Simulation summary

Calculations on orthorhombic MgIrIn₂ [Cmcm, #63] with DFT (r2SCAN) yield a calculated band gap of 0.00 eV.
With hybrid DFT (HSE06), we obtain for Ba5Nb4O15 [P-3m1] a calculated band gap of 4.13 eV. Experiment gives it a band gap of 3.59 eV (powder, UV-vis diffuse reflectance).